α-TeO2 [P41212], +1.2% uniaxial strain along [100]; r²SCAN (remark: without LO-TO splitting); highest zone-center phonon: 779 cm⁻¹; vs observed: TeO2 (P41212): highest zone-centre phonon 786 cm⁻¹ (at 85 K, by Raman scattering, on a single crystal)
Ge$_{3}$SeTe$_{2}$ [Immm]; PET-OMAD-S (machine-learned potential) (remark: without LO-TO splitting); highest zone-center phonon: 147 cm⁻¹
MnAl2AsO8 [Cmmm]; r2SCAN+U (remark: without LO-TO splitting); highest zone-center phonon: 807 cm⁻¹
zero-dimensional perovskite Cs$_{4}$PbBr$_{6}$ [R$\bar{3}$c]; r2SCAN+rVV10 (remark: without LO-TO splitting); highest zone-center phonon: 126 cm⁻¹; vs observed: Cs4PbBr6 (R-3c): highest zone-centre phonon 126 cm⁻¹ (film, Raman spectroscopy)
NaScTi2O6 [R-3]; PBE0 (remark: without LO-TO splitting); highest zone-center phonon: 714 cm⁻¹
AlN [Fm-3m], -3% biaxial strain in the (110) plane; PBEsol (remark: without LO-TO splitting); highest zone-center phonon: 590 cm⁻¹; vs observed: AlN (F-43m): highest zone-centre phonon 646 cm⁻¹ (film, infrared spectroscopic ellipsometry)
CdSb$_{2}$ [I4$_{1}$22], -0.75% (110) biaxial strain; r²SCAN (remark: without LO-TO splitting); highest zone-center phonon: 179 cm⁻¹
ordered Cd$_{0.2}$Zn$_{0.8}$Se$_{0.2}$Te$_{0.8}$ [R3m]; PET-MAD-S 1.6 (machine-learned potential) (remark: without LO-TO splitting); highest zone-center phonon: 220 cm⁻¹
HfVTi2N4 [I4/mmm]; PBEsol (remark: not the ground state; doubtful; without LO-TO splitting); highest zone-center phonon: 610 cm⁻¹
pyrite-type MgTe2 [Pa-3]; PBEsol (remark: without LO-TO splitting); highest zone-center phonon: 226 cm⁻¹
PbSn$_{2}$S$_{3}$ [Immm]; PBEsol (remark: without LO-TO splitting); highest zone-center phonon: 206 cm⁻¹
ordered MgScMo$_{0.5}$W$_{0.5}$O$_{4}$ [C2/m], +1.5% [010] uniaxial strain; r²SCAN (remark: not the ground state; without LO-TO splitting); highest zone-center phonon: 655 cm⁻¹
SrCdSn$_{2}$P$_{4}$ [I$\bar{4}$]; r²SCAN (remark: without LO-TO splitting); highest zone-center phonon: 350 cm⁻¹
spinel CdRh$_{2}$O$_{4}$; r²SCAN (remark: without LO-TO splitting); highest zone-center phonon: 623 cm⁻¹
Ag$_{2}$NiCr$_{3}$Se$_{8}$ [R$\bar{3}$m]; r²SCAN (remark: without LO-TO splitting); highest zone-center phonon: 283 cm⁻¹
2H-WSe$_{2}$ [P6$_{3}$/mmc]; SCAN (remark: without LO-TO splitting); highest zone-center phonon: 310 cm⁻¹; vs observed: highest zone-centre phonon 310 cm⁻¹ (resonant Raman scattering)
CsMnBr$_{3}$ [P6$_{3}$/mmc]; r2SCAN+U+rVV10 (remark: without LO-TO splitting); highest zone-center phonon: 224 cm⁻¹
Sc$_{3}$B$_{2}$N$_{5}$ [I$\bar{4}$m2]; PET-MAD-S 1.6 (machine-learned potential) (remark: without LO-TO splitting); highest zone-center phonon: 974 cm⁻¹
Ca(OH)Cl [P6$_{3}$mc]; r²SCAN (remark: without LO-TO splitting); highest zone-center phonon: 3752 cm⁻¹
Cs3RbTe2 [P-4m2], +0.75% biaxial strain in the (001) plane; PBEsol (remark: without LO-TO splitting); highest zone-center phonon: 79 cm⁻¹
TaRh$_{2}$Al$_{3}$ [P4mm]; PBEsol (remark: without LO-TO splitting); highest zone-center phonon: 387 cm⁻¹
InGa$_{2}$Sb$_{3}$ [Imm2]; PBEsol (remark: without LO-TO splitting); highest zone-center phonon: 215 cm⁻¹
Pt2Cl5F3 [Cm]; PBEsol (remark: without LO-TO splitting); highest zone-center phonon: 625 cm⁻¹
BaZn$_{2}$V$_{2}$O$_{8}$ [P$\bar{3}$]; r²SCAN (remark: without LO-TO splitting); highest zone-center phonon: 995 cm⁻¹
fluckite (CaMn(HAsO$_{4}$)$_{2}$·2H$_{2}$O); r2SCAN+U+rVV10 (remark: without LO-TO splitting); highest zone-center phonon: 3650 cm⁻¹
Hg6SSe2Te3 [Pmm2]; PBEsol (remark: without LO-TO splitting); highest zone-center phonon: 236 cm⁻¹
ZnSn3O4 [Pmm2]; r2SCAN+rVV10 (remark: without LO-TO splitting); highest zone-center phonon: 572 cm⁻¹
Rh$_{3}$Ag$_{2}$Sb [P$\bar{3}$m1], +1.2% (0001) biaxial strain; PET-OMAD-S (machine-learned potential) (remark: without LO-TO splitting); highest zone-center phonon: 221 cm⁻¹
RbEuI$_{3}$ [Cmcm]; r2SCAN+rVV10 (remark: without LO-TO splitting); highest zone-center phonon: 123 cm⁻¹
AsAlNP [P2221]; PBEsol (remark: without LO-TO splitting); highest zone-center phonon: 783 cm⁻¹
La2MgNiO6 [R-3]; r2SCAN+U (remark: without LO-TO splitting); highest zone-center phonon: 702 cm⁻¹
SnPb$_{3}$C$_{2}$Ge$_{2}$ [Pmm2], +0.8% (001) biaxial strain; r²SCAN (remark: without LO-TO splitting); highest zone-center phonon: 454 cm⁻¹